Simulation summary

* KBe₂B₃O₇ (space group C2/c), calculated at 600 K: DFT-r2SCAN ω at 90% κ_ph accumulation (100 nm grains) 708 cm⁻¹
* Ti₅Ta₂Nb₂ (space group P-1): DFT-r2SCAN heat of formation 0.06 eV/atom
* Hg₃Cd₃SeTe₅ (space group P3m1): PET-MAD-S 1.6 (machine-learned potential) Hill shear modulus 12.04 GPa, Hill-averaged Young's modulus 32.77 GPa, C11 55.96 GPa, C12 32.83 GPa, C13 26.67 GPa, C33 70.17 GPa
* Mg₇Ga₄ (space group P-6m2): DFT-r2SCAN (remark: metallic, and in good metals electrons carry most of the heat) Pugh's ratio B/G 1.63, longitudinal wave speed c_L 5.26 km s⁻¹, transverse wave speed c_T 3.06 km s⁻¹, Debye-averaged speed of sound 3.39 km s⁻¹, Debye characteristic temperature 372 K, κ_min 0.86 W m⁻¹ K⁻¹
* Mg₈Ga₂Ge (space group C2/m): DFT-r2SCAN lightness (L*) 87, color coordinate a* 0.00, CIE 1976 b* coordinate -2, CIELAB chroma C* 2
* VMoSSe₃ (space group P3m1): PBEsol+SOC magnetic moment per atom 0.14 Bohr magnetons per atom
* YSb3O9 (space group P21/m), at 300 K: DFT-r2SCAN lattice contribution to the thermal conductivity along a within one grain of size 100 nm 6.7 W m⁻¹ K⁻¹, grain-interior phonon thermal conductivity parallel to b at 100 nm grain size 9.3 W m⁻¹ K⁻¹, c-axis lattice thermal conductivity of a single 100 nm grain 6.1 W m⁻¹ K⁻¹
* LaScGe (space group I4/mmm), neutral vacant Ge site, Ge-rich chemical potentials: DFT-r2SCAN formation energy without structural relaxation 3.57 eV, change in net magnetic moment 1.3 μB
* Fe₂GaAs₂ (space group Pm), double counting: fixed, bands: r2scan, kelvin: 600, wavelength: 5000: r2SCAN+DMFT at 600 K with no U on the anions and a fixed double counting, paramagnetic, from the conductivity under 0.5 eV ħω_p (DMFT, σ(ω) integrated from 0 to 0.5 eV) 3.44 eV
* KRhP₄O₁₂ (space group C2/m): DFT-r2SCAN hull distance 0.0 meV/atom, cohesive energy of the solid 5.13 eV/atom, density ρ 2.89 g/cm³
* Zr₅TiRh₆ (space group C2/m): DFT-r2SCAN cell volume per atom 17.5 Å³ per atom
* silver aluminum ditelluride (AgAlTe₂) (space group Pna2₁): DFT-HSE06 computed min. direct gap 2.192 eV, hole eff. mass (directional harmonic avg.) 0.371 mₑ; vs measured: AgAlTe2 (chalcopyrite, I-42d): band gap 2.27 eV (300 K)
* P-4m2 Ga2AsP(100) [zincblende (110)] on R-3m RbNdS2(10-11): r2SCAN+rVV10 with HSE06 band edges (remark: 4f levels left out) valence band step from RbNdS₂ to Ga₂AsP 1.64 eV, conduction band step from RbNdS₂ to Ga₂AsP 0.33 eV
* ScYN₂ (space group Pmmn): PET-OMAD-S (machine-learned potential) Hill shear modulus 134.8 GPa, Hill-averaged Young's modulus 321.9 GPa, VRH Poisson's ratio 0.194, longitudinal sound velocity v_l (polycrystalline) 8.202 km s⁻¹, transverse wave speed c_T in a polycrystalline solid 5.055 km s⁻¹, θ_D from elastic constants 711.0 K
* TlF (space group Pbcm), sheet, 2 layers: DFT (LDA) (remark: doubtful) cleavage energy 0.29 J m-2
* Tl₄YNp₃Se₈ (space group R-3m): r2SCAN+rVV10 average electron effective mass 0.95 mₑ
* BaLaRh₂Ge₂ (space group P4mm): DFT (LDA) (remark: doubtful: it includes the strain energy of another functional's geometry) heat of formation -0.74 eV/atom
* FeRuP₄ (space group P2/m): HSE06 + SOC Seebeck coefficient S of the undoped material at 600 K 304 μV K⁻¹, Seebeck coefficient S of the undoped material at 900 K 161 μV K⁻¹
* Eu₂Te₄O₁₁ (space group C2/c): DFT-r2SCAN hull distance 0.0 meV/atom, cohesive energy of the solid 4.41 eV/atom, density ρ 6.41 g/cm³, DFT+SOC formation energy -1.772 eV/atom
* magnesium zirconium trioxide (MgZrO₃) (space group R3c): DFT-r2SCAN (remark: signs depend on the cell's orientation) r33^el 2.08 pm/V, r22^el -0.50 pm/V, r51^el -0.16 pm/V, r13^el -0.16 pm/V
* BaCu2GeS4 (space group P3121): DFT-HSE06 computed minimum direct energy gap 2.39 eV, bandgap calculated with spin–orbit coupling (SOC) 2.36 eV; vs measured: band gap 2.49 eV (UV-vis diffuse reflectance), band gap 2.47 eV (powder)
* Fe3Pd2Ni (space group Imma): DFT-r2SCAN N(E) within ~0.4 eV of E_F 0.630 states/eV per atom, spin polarization near the Fermi level -59.24 %, maximum atom-resolved spin moment 3.212 μB
* ScInN₂ (space group P4/nmm): r2SCAN+D3(BJ) (remark: doubtful) static ε_r 39.8
* Th3Si2S (space group Immm): DFT-r2SCAN magnetic moment per atom 0.00 Bohr magnetons per atom
* Ag contact on BP(110): DFT-r2SCAN interface energy per unit area 1.88 J m-2
* a-Zn₂₄.₇Ga₁₀.₆In₄.₄Sn₄.₄O₅₅.₉: DFT-r2SCAN (remark: a learned potential made the glass) static dielectric constant 14.112
* Mg₁₄ZnVO₁₆ (space group P4/mmm): r2SCAN+U shifted to the HSE06 gap ordinary refractive index at 589 nm 1.77, refractive index n_c at 589 nm 1.78
* SrBi₆O₄(PO₄)₄ (space group P-1), mobile holes (h⁺): HSE06 + SOC (remark: The holes are so heavy that they may hop rather than move in bands, which the calculation assumes) S (300 K, doping 1e+18 cm⁻³) 723 μV K⁻¹, S (300 K, doping 1e+19 cm⁻³) 525 μV K⁻¹, S (300 K, doping 1e+20 cm⁻³) 328 μV K⁻¹, S (300 K, doping 1e+21 cm⁻³) 137 μV K⁻¹
* MgFeCo (space group Imma): DFT-r2SCAN magnetic moment on the magnesium atom -0.13 μB, magnetic moment on the iron atom 2.82 μB, magnetic moment on the cobalt atom 1.83 μB
* AgMnIn₂Se₄ (space group Fmm2): r2SCAN+rVV10 d ln M/d ln V 0.01, bulk modulus under hydrostatic loading 34.4 GPa
* BaSrZn₂O₂Te₂ (space group P3m1): DFT-r2SCAN hull distance 29 meV/atom, cohesive energy of the solid 3.95 eV/atom, density ρ 5.41 g/cm³, DFT+SOC formation energy -1.826 eV/atom
* Cd₂Mg₂S₃Se (space group R3m): r2SCAN+D4 hole eff. mass (directional harmonic avg.) 0.514 mₑ